[HSE06] hexagonal gadolinium oxide in P-3m1: average volume per atom = 14.2 Å3/atom; vs experimental value: Gd2O3 (Ia-3): volume = 15.80 Å³/atom (293 K, diffraction)
[r2SCAN] Nb2Hf3Sc in P-62m, on the lattice of ScHf3Zr2: ρλ figure of merit for c-axis transport = 15.66 10⁻¹⁶ Ω m²
[r2SCAN] TiNdLiO4 in P4/nmm: formation enthalpy = -3.29 eV atom⁻¹
[HSE06] Ti2ZrPb3O9 in Pmm2: computed band gap = 3.39 eV
[r2SCAN] Ag0.5Cu0.5GaO2 in R-3m, random solid solution: formation enthalpy = -1.45 eV atom⁻¹
[r2SCAN+rVV10] C18H12F4MnN2O6 in P-1, (1-10) surface, ending in H (out of CH) over N, C (out of CF), H, C, C, H, C (out of CO2), C, half a plane of H and 2 H, from the bulk band edges: surface electron affinity χ = 3.83 eV
[PBE0] aluminum nitride, vacancy-Si pair (Va(N)–Si(Al)) (remark: Si_Al–v_N(+4) may not be converged): binding energy of the complex for Si(Al)^{+1} + Va(N)^{+3} -> (Si(Al)–Va(N))^{+4} (positive means attraction) = -1.61 eV
[r2SCAN] TaAg2SbO6 in Fm-3m: Sb 5p orbital occupancy per atom = 1.0, band center ε_5p − E_VBM of occupied Sb states = -5.64 eV, O 2p orbital occupancy per atom = 5.0, band center ε_2p − E_VBM of occupied O states = -2.87 eV
[r2SCAN with HSE06 band edges] SnSr6O8 in Fm-3m, Al incorporated on the Sn sublattice, in the growth that favours it most (remark: further charges may be stable): ΔE_f(q = +1) with the Fermi energy at the VBM = 1.63 eV, ΔE_f(q = 0) with the Fermi energy at the VBM = 2.33 eV, ΔE_f(q = -1) with the Fermi energy at the VBM = 3.90 eV
[PET-OMat-S (machine-learned potential)] MnCr2Ta in F-43m, +1.2% biaxial strain in the (111) plane: minimum optical phonon frequency ω_min at the Γ point (imaginary modes negative) = 214.5 cm⁻¹
[r2SCAN] YScRhPt in P4mm: computed band gap = 0.00 eV
[PBEsol] Ga4FeSr in Pmma, Al incorporated on the Ga sublattice (4-fold site), 1 in 16 (remark: doubtful: a label or description may not fit the structure that was computed): energy of substitution = -0.03 eV
[r2SCAN] orthorhombic perovskite MgTiO3 in Pnma: formation enthalpy = -3.16 eV atom⁻¹; vs experimental value: MgTiO3 (R-3): formation enthalpy = -1570 kJ/mol, or -3.26 eV/atom (298 K, Kubaschewski's thermochemical tables)
[r2SCAN] Y4N2Te2Se in C2/m: ΔE(VB1–VB2) = 0.33 eV
[r2SCAN shifted to the HSE06 gap] Sm3BiO3 in C2/m (remark: 4f levels left out): computed excess of the optical onset over the energy gap = 0.37 eV, energy at which direct absorption first reaches 10 per micrometre = 1.43 eV, α at 589 nm (direct transitions only) = 12 per μm, ideal solar cell efficiency for a 0.5 μm thick absorber with direct absorption only = 18.6 %
[r2SCAN] ZnPtY2 in Fm-3m: lightness (L*) = 68, a* value = 13, CIELAB yellow-blue coordinate b* = 11, metric chroma C*_ab = 17